C15 ZrZn$_2$ in Fd$\bar{3}$m was studied in r²SCAN, where its calculated electronic band gap equals 0.00 eV. In experiments on it, the band gap is 0 eV (a metal, no gap).
K2RuCl6 in C2/m was studied in HSE, where its calculated electronic band gap equals 1.79 eV.
copper germanium sulphide (Cu$_2$GeS$_3$) in Imm2 (+2.4% [001] uniaxial strain) was studied in HSE, where its calculated electronic band gap equals 0.77 eV. Experiment gives unstrained Cu2GeS3 (Cc) a band gap of 1.65 eV (powder, 295 K, quantum-efficiency edge).
Within HSE, a random mixed crystal of Si$_{0.061}$Sn$_{0.939}$Se$_2$ in P$\bar{3}$m1 is found to have a calculated electronic band gap of 1.24 eV.
AlB2P3 in P3m1 was studied in GW (G0W0 from r2SCAN), where its calculated electronic band gap equals 1.11 eV.
Within HSE, RaMnPoO$_6$ in P312 is found to have a calculated electronic band gap of 2.92 eV.
Within r2SCAN+rVV10, C7H13O8N in P1 is found to have a calculated electronic band gap of 5.11 eV.
Within OFR2, Hf$_5$SSe$_9$ in Cm is found to have a calculated electronic band gap of 0.66 eV.
PbHg$_3$S$_4$ in I$\bar{4}$2m was studied in HSE, where its calculated electronic band gap equals 1.61 eV.
Within HISS, Ru$_4$Rh$_2$NiAl$_7$ in C2/m (pressure: 12 GPa) is found to have a calculated electronic band gap of 0.00 eV.
LiPa$_3$O$_8$ in Pm$\bar{3}$m was studied in HSE, where its calculated electronic band gap equals 4.13 eV.
Within HSEsol, KHfF5 in Immm is found to have a calculated electronic band gap of 8.85 eV.